compound, space group, system, theory, remark, result, measured
NdBi2O4Br, P4/mmm, O on Br's site, HSE, 4f levels left out, (+/−) thermodynamic transition level above the valence band edge 1.02 eV; (+/−) thermodynamic transition level below the conduction band edge 1.12 eV, -
Y-Mg-Al compound Y6MgAl3, "P2_1/m, no. 11", -, r²SCAN, -, average partial charge on yttrium by Bader partitioning 1.10 e; average partial charge on magnesium by Bader partitioning -0.80 e; average partial charge on aluminum by Bader partitioning -1.93 e, -
HfSe3 (hafnium selenide), "P2_1/m, no. 11", -2% biaxial strain in the (001) plane, rev-vdW-DF2, -, average volume per atom 22.6 Å3/atom, -
orthorhombic LaScO3, -, -, r²SCAN, -, static dielectric constant ε_0 29.9, static permittivity = 30 (298 K)
YAG (Y3Al5O12), Ia-3d, -, revTPSS, -, bulk modulus 179 GPa, "bulk modulus = 185 GPa (single crystal, 295 K, from measured single-crystal elastic constants)"
Ag2CdGeS4, Pmn21, -, r²SCAN, -, single-axis r.m.s. amplitude of vibration of S at 0 K 5.4 pm; single-axis r.m.s. amplitude of vibration of S at 300 K 12.7 pm; single-axis r.m.s. amplitude of vibration of Ge at 0 K 4.2 pm; single-axis r.m.s. amplitude of vibration of Ge at 300 K 10.5 pm; single-axis r.m.s. amplitude of vibration of Ag at 0 K 5.7 pm; single-axis r.m.s. amplitude of vibration of Ag at 300 K 18.5 pm, -
film of Pd3Be on a-ZrO2, -, -, r2SCAN with HSE06 band edges, a learned potential made the glass; doubtful, p-SBH 3.324 eV, -
amorphous SiO2/largely crystalline HfO2 with a mixed oxide layer of 50% Sc and 50% Zr, -, -, r2SCAN with HSE06's opening, a learned potential made the glass, calculated slab band gap 5.053 eV, -
YZrAs (yttrium zirconium arsenide), "P4/nmm, no. 129", -, MS0, -, N(E) within ~0.2 eV of E_F 0.849 states/eV per atom, -
ZnAl2GeSb4, "I-42m, no. 121", "temperature: 600, bands: hse06, carriers: electrons, doping: 19", perturbation theory (r2SCAN), -, ε_inf specified in the AMSET settings 13.7, -
Ruddlesden-Popper Sr2TiO4, -, +3% shear strain between [110] and [001], SOGGA11, doubtful, electron effective mass 0.67 m0, -
CrO3 (chromium oxide), "Pnma, no. 62", -, r2SCAN+rVV10, -, Pugh's ductility index (B/G) 1.38; longitudinal sound velocity 3.52 km s⁻¹; v_t 2.14 km s⁻¹; mean sound speed 2.36 km s⁻¹; T_Debye 295 K; minimal lattice thermal conductivity (k_min) 0.76 W/m-K, -
V(SO4)2, "C2/m, no. 12", at 300 K, r2SCAN+U+rVV10, -, percentage ratio of third-order to harmonic forces under classical thermal sampling 13, -
CsPbSeF, "R-3m, no. 166", -, r2SCAN+rVV10, -, energy separation ΔE to the next valence band 0.01 eV, -
Y-Ti-Bi compound Y3TiBi5, "P6_3/mcm, no. 193", -, r2SCAN+rVV10, -, Ti–Bi nearest-neighbor distance 2.91 Å; nearest-neighbour Bi–Bi distance 3.16 Å; Y–Bi nearest-neighbor distance 3.18 Å, -
zinc-blende Ge0.5Si0.5, "F-43m, no. 216", In dopant on a Ge site, r2SCAN with HSE06 band edges, -, unpaired electron count at charge 0 1; unpaired electron count at charge -1 0.00, -